Computed values

According to DFT (PBE), YSi2 in P6/mmm has a cell volume per atom of 19.2 A^3/atom. As measured, YSi2 (P6/mmm) has a volume of 17.71 Å³/atom (diffraction).

According to r2SCAN meta-GGA, rhombohedral GeSe has a cell volume per atom of 23.5 A^3/atom. Experimentally, GeSe (Pnma) has a volume of 22.91 Å³/atom (diffraction).

At the r2SCAN meta-GGA level, BaRh2Ge4S6 in Pbca shows a cell volume per atom of 20.0 A^3/atom. In the lab, it shows a volume of 19.70 Å³/atom (293 K, diffraction).

According to r2SCAN+rVV10, PbO2 in P-3m1 has a cell volume per atom of 14.3 A^3/atom. Measurements on PbO2 (P42/mnm) find a volume of 13.87 Å³/atom (diffraction).

According to DFT (PBE), YFe4B4 in P42/n has a cell volume per atom of 10.2 A^3/atom.

At the r2SCAN+U level, Mn2F5 in P-1 shows a cell volume per atom of 13.3 A^3/atom.

At the r2SCAN+U level, Mg2NiCo2O5 in Immm shows a cell volume per atom of 9.4 A^3/atom.

At the r2SCAN meta-GGA level, Li2Si in R-3m shows a cell volume per atom of 16.8 A^3/atom.